- hexagonal MgCo2 (P63/mmc), non-spin-polarized: WC calculated band gap 0.0 eV
- hexagonal KAs4O6Cl (P6/mmm): DFT-HSE06 calculated band gap 4.6 eV
- TaIrSi (Pnma): DFT-r2SCAN calculated band gap 0.0 eV
- hexagonal NaLiTe (P63mc): DFT-r2SCAN calculated band gap 2.9 eV
- hexagonal close-packed Li, -3% uniaxial strain parallel to [0001]: DFT-r2SCAN calculated band gap 0.0 eV; vs experiment: unstrained Li (bcc, Im-3m): band gap = 0 eV (a metal, no gap)
- rhombohedral SrCd3O4 (R-3m): DFT-PBE calculated band gap 0.5 eV
- tetragonal Rb2NaCrF5 (I4/mmm): r²SCAN+U+rVV10 calculated band gap 2.5 eV
- hexagonal Pb2CGe (P63mc): TPSS calculated band gap 0.0 eV
- 2H-SnS2 (P-3m1), pressurized to 0.5 GPa: DFT-HSE06 calculated band gap 2.0 eV; vs experiment: SnS2 (berndtite, P-3m1) at ambient pressure: band gap = 2.1 eV
- orthorhombic TaNbVN3 (Amm2): WC calculated band gap 0.0 eV
- AlB2-type TaB2 (P6/mmm), -1.2% uniaxial strain along [11-20]: DFT-r2SCAN calculated band gap 0.0 eV; vs experiment: unstrained TaB2 (P6/mmm): band gap = 0 eV (metallic, no gap)
- antifluorite Li2Se, pressurized to 4 GPa: HSEsol calculated band gap 3.6 eV
- rhombohedral GeO2 (R32): DFT-r2SCAN calculated band gap 4.5 eV; vs experiment: GeO2 (rutile, P42/mnm): band gap = 4.68 eV (10 K, optical absorption)
- triclinic Mg2P2O7·3H2O (P1): DD-r²SCANH calculated band gap 9.9 eV
- rhombohedral HfTiWC2 (R3m): r²SCAN+SOC calculated band gap 0.0 eV
- trigonal Hf2N2S (P-3m1), pressurized to 9 GPa: HSE06@PBE calculated band gap 1.9 eV
- hexagonal BN (P-6m2): PBE0@PBE calculated band gap 6.4 eV; vs experiment: optical gap = 6.04 eV (deep-UV cryogenic micro-photoluminescence of the exciton)
- hexagonal UMn3B2 (P6/mmm): DFT-r2SCAN calculated band gap 0.0 eV
- monoclinic FeP4 (C2/c): DFT-PBE calculated band gap 0.7 eV; vs experiment: FeP4 (monoclinic, P21/c): band gap = 0.32 eV (300 K, thermal gap, twice the resistivity activation energy, resistivity vs temperature)
- orthorhombic Li2BaPt (Pmmn): DFT-r2SCAN calculated band gap 0.0 eV
- tetragonal ZnAlInSe4 (I-4): DFT-PBEsol calculated band gap 1.4 eV
- tetragonal Cd2NF (I41/amd): DFT-HSE06 calculated band gap 0.0 eV; vs experiment: Cd2NF (alloy, Fm-3m): optical gap = 2.48 eV (298 K, UV-vis diffuse reflectance)
- tetragonal RbBiTi2O6 (I4mm): DFT-HSE06 calculated band gap 4.1 eV
- monoclinic SrPb(OH)4 (P2): DFT-HSE06 calculated band gap 4.0 eV